Simulation summary

crystal	space group	system	method	phonon-limited basal-plane resistivity at 300 K [uOhm cm]	phonon-limited resistivity along the c axis at 300 K [uOhm cm]	electron-phonon coupling constant λ	mean free path l_e of conduction electrons at 300 K [nm]	measured
alpha-scandium	-	-	r²SCAN	85.11	35.26	0.634	1.865	resistivity = 70.9 μΩ cm (in the basal plane, 295 K, handbook value), resistivity = 26.88 μΩ cm (hcp, α, along c, 300 K)
hexagonal AlCu	No. 194	-	r²SCAN	8.395	6.756	0.261	19.58	AlCu (C2/m): resistivity = 8.7 μΩ cm (295 K); AlCu (body-centered orthorhombic): resistivity = 11.4 μΩ cm
hexagonal LaPt5	No. 191	-	GGA-PBEsol	30.00	13.94	0.433	5.179	-
hexagonal close-packed calcium	-	unrelaxed symmetry: Cmcm	GGA-PBEsol	9.456	7.801	0.077	29.58	Ca (Fm-3m): resistivity = 3.6 μΩ cm (273 K), resistivity = 3.42 μΩ cm (under normal conditions)